Computed values

Task: estimate the r2SCAN result for ordered Hf₀.₅Zr₀.₅Al (Amm2).
Answer: resistivity times mean free path along worst axis 21.7 ×10⁻¹⁶ Ω m²

Task: estimate the r2SCAN+rVV10 result for MgBe₂P₂ (P3̄m1).
Answer: net moment 0.0 μB/atom

Task: estimate the r2SCAN+rVV10 result for P4/mmm TiAl(110) on I4/mmm Bi2O2Se(103) (remark: this method failed a lab check: work of separation).
Answer: work of separation 2.20 J/m²

Task: estimate the r2SCAN+rVV10 result for Au2InSnBi (C2/m).
Answer: electrons per atom (filled shells, Au 5d) 9.6, band centre from the Fermi level (filled shells, Au 5d) -5.17 eV, electrons per atom (filled shells, In 5s) 1.3, band centre from the Fermi level (filled shells, In 5s) -5.72 eV, electrons per atom (filled shells, In 5p) 2.1 and band centre from the Fermi level (filled shells, In 5p) -3.94 eV

Task: estimate the r2SCAN result for Ti₆IrZn₅ (Cmmm).
Answer: absorption of a small sphere in water (400 to 700 nm) 16 μm²/μm³ and absorption of a small sphere in water (700 to 1350 nm) 3.8 μm²/μm³

Task: estimate the r2SCAN+rVV10 with HSE06 band edges result for dicalcium stannide (001) with a silver (111) overlayer (remark: this method failed a lab check: a barrier's change between two metals on one substrate).
Answer: electron barrier 0.478 eV and hole barrier -0.0987 eV

Task: estimate the PBE0 result for triniobium octabromide (Nb₃Br₈) (R3̄m).
Answer: energy of formation -1.1 eV/atom

Task: estimate the r2SCAN+rVV10 shifted to the HSE06 gap result for C₉H₈BrNO₂ (P1̄).
Answer: refractive index at 589 nm (at 4° from b) 1.59, refractive index at 589 nm (at 37° from a) 1.94 and refractive index at 589 nm (at 29° from c) 2.83

Q: What does r2SCAN+rVV10 give for C8H8CuN2O6 (P21/c)?
A: The shear modulus is 10.6 GPa, the Young's modulus is 25.8 GPa, the Poisson ratio is 0.21, the density is 1.99 g/cm³, the hydrostatic bulk modulus is 14.4 GPa and the universal anisotropy index is 2.1.

Q: What does r2SCAN+rVV10 and r2SCAN give for AgInSiSe4 (I-4) (remark: signs depend on the cell's orientation)?
A: The piezoelectric strain coefficient (d14) is 8.8 pC/N, the piezoelectric strain coefficient (d15) is -1.2 pC/N, the piezoelectric strain coefficient (d31) is -2.5 pC/N and the piezoelectric strain coefficient (d36) is 3.9 pC/N.

Q: What does r2SCAN shifted to the HSE06 gap + spin-orbit coupling give for LaSc₃Te₆ (P2₁/m)?
A: The computed onset above band gap is 0.04 eV, the onset of direct absorption at 10 per μm is 1.75 eV, the direct absorption at 589 nm is 21 per μm and the efficiency of an ideal solar cell 0.5 μm thick by direct absorption is 7.6 %.

Q: What does r2SCAN give for CaAu₅Si₂ (Immm)?
A: The density is 11.8 g/cm³.

Task: estimate the r2SCAN + spin-orbit coupling result for hole carriers in Cu₂CrS₄ (I4̄2m) (remark: The undoped crystal's own electrons and holes change the coefficient by 10 μV/K or more up to 10¹⁹ per cm³ at 600 K and up to 10²⁰ at 900 K, and the second set's often at heavier doping and lower temperature too. Those values hang on the gap, and on giving electrons and holes the same relaxation time. r2SCAN usually makes a gap too narrow. HSE06 gives these bands a gap of 1.15 eV).
Answer: Seebeck coefficient at 600 K (doping 1e+18 per cm³) 251 μV/K, Seebeck coefficient at 600 K (doping 1e+19 per cm³) 356 μV/K, Seebeck coefficient at 600 K (doping 1e+20 per cm³) 271 μV/K and Seebeck coefficient at 600 K (doping 1e+21 per cm³) 104 μV/K

Q: What does r2SCAN+U shifted to the HSE06 gap give for Ca2FeNb2O8 (C2/c)?
A: The refractive index at long wavelengths is 2.13, the electronic permittivity is 4.53, the refractive index at 589 nm is 2.20, the birefringence at long wavelengths is 0.060, the birefringence at 589 nm is 0.061 and the Abbe number is 20.

Task: estimate the r2SCAN result for Nb2Ru5GeB2 (P4/mbm).
Answer: colour CIELAB (L*) 79, colour CIELAB (a*) -2, colour CIELAB (b*) 2 and colour CIELAB (C*) 3

Q: What does derived from a search for surface states (r2SCAN+rVV10) give for In₃AsSe₃ (R3m) (remark: a learned potential puts a cut that couldn't be used 0.09 J/m² lower)?
A: The share of the crystal's semilocal gap that the face keeps is 0.00 %.

Q: What does r2SCAN give for GdLu₃S₆ (P2₁/m)?
A: The rms displacement at 298 K (S, a) is 0.084 Å, the rms displacement at 298 K (S, b) is 0.085 Å and the rms displacement at 298 K (S, c) is 0.083 Å.

Task: estimate the r2SCAN result for Sc5Zn2Te (I4/mcm).
Answer: electrons per atom (filled shells, Sc 3d) 2.0, band centre from the Fermi level (filled shells, Sc 3d) -1.44 eV, electrons per atom (filled shells, Zn 3d) 9.9, band centre from the Fermi level (filled shells, Zn 3d) -7.27 eV, electrons per atom (filled shells, Te 5s) 1.7 and band centre from the Fermi level (filled shells, Te 5s) -12.96 eV

Task: estimate the HSE06 result for lanthanum fluoride (LaF₃) (P3̄c1).
Answer: computed least direct gap 9.78 eV, computed band gap with spin-orbit coupling 9.69 eV and computed least direct gap with spin-orbit coupling 9.69 eV
Experiment gives it a band gap of 9.7 eV.

Task: estimate the r2SCAN result for CaAg₂Au₈ (C2/m).
Answer: states at the Fermi level per eV per atom of its element (Ca 3d) 0.30, states at the Fermi level per eV per atom of its element (Ag 4d) 0.042 and states at the Fermi level per eV per atom of its element (Au 5d) 0.063

Task: estimate the r2SCAN+U result for BaSnVF₆ (P1).
Answer: field gradient Vzz (V) -1.59 ×10²¹ V/m², field gradient's asymmetry (V) 1, quadrupole coupling size (V) 2.00 MHz and highest NQR line (V) 0.382 MHz

Q: What does HSE06 give for the Ru₂RhAl₃ (101̄0) surface (P3̄m1) (14.6-Å-thick slab)?
A: The density of states within about 0.2 eV of the Fermi level is 0.310 states/eV per atom.

Q: What does r2SCAN+rVV10 give for h-boron nitride (P6₃/mmc)?
A: The gap slope with pressure is -36.1 meV/GPa, the computed gap slope with log volume is 1.27 eV, the computed least direct gap slope with log volume is 2.99 eV and the hydrostatic bulk modulus is 35.2 GPa.
When it is measured, the pressure slope of the gap is -36 meV/GPa (for the indirect gap, from the optical absorption edge) and the bulk modulus is 36.5 GPa (hexagonal (graphite-like), 300 K).

Task: estimate the r2SCAN+rVV10 result for C₆H₁₄MgN₈O₁₄ (P1̄).
Answer: volume 9 Å³/atom
Measurements on C6H14MgN8O14 (P-1) find a volume of 9.83 Å³/atom (150 K, diffraction).

Task: estimate the r2SCAN result for La₂Cu₃Ge (Fmmm).
Answer: colour CIELAB (L*) 78, colour CIELAB (a*) 3, colour CIELAB (b*) 11 and colour CIELAB (C*) 12

Task: estimate the PBEsol result for IrRh₄ (I4/m).
Answer: bulk modulus 315 GPa

Task: estimate the r2SCAN+rVV10 result for Fdd2 Ba3P4(110) on F-43m GaSb(100).
Answer: work of separation 0.910 J/m², shortest distance across 2.26 Å and interface dipole -1.97 eV

Q: What does r2SCAN give for PrAu₂Si₂ (I4/mmm)?
A: The unscreened plasma energy of free electrons is 5.19 eV, the lowest plasmon is 14.75 eV, the sunlight absorbed by an opaque piece is 45 %, the daylight through a 10 nm film is 25 %, the width of hyperbolic range is 0.00 eV and the mean interband ε2 from 800 to 2500 nm is 21.

Q: What does r2SCAN+rVV10 give for amorphous B₀.₃₇H₀.₃₂N₀.₃₁ (density 2.618 g/cm³) (remark: a learned potential made the glass; the glass is under strong stress; this method failed its lab check; its conductivities tend to be low)?
A: The Allen-Feldman thermal conductivity at 300 K is 1.67 W/(m K) and the thermal diffusivity at 300 K is 0.704 mm²/s.

Task: estimate the HSE12s result for a neutral H vacancy in H4CoO2Br2 (C2/m) (27-atom cell).
Answer: computed gap between filled and empty levels 2.610 eV and net spin moment of the cell 10 μB

Q: What does r2SCAN+rVV10 give for C₆H₁₆Cl₂P₂Sn (P1̄)?
A: The bulk over shear modulus is 2.11, the longitudinal sound speed is 3.29 km/s, the transverse sound speed is 1.77 km/s, the mean sound speed is 1.98 km/s, the Debye temperature is 266 K and the minimum lattice thermal conductivity is 0.78 W/(m K).

Q: What does HSE06 give for Cu₂UO₂(PO₄)₂ (C2/m)?
A: The sizes of the largest moments within atomic spheres (Cu) is 0.79 μB.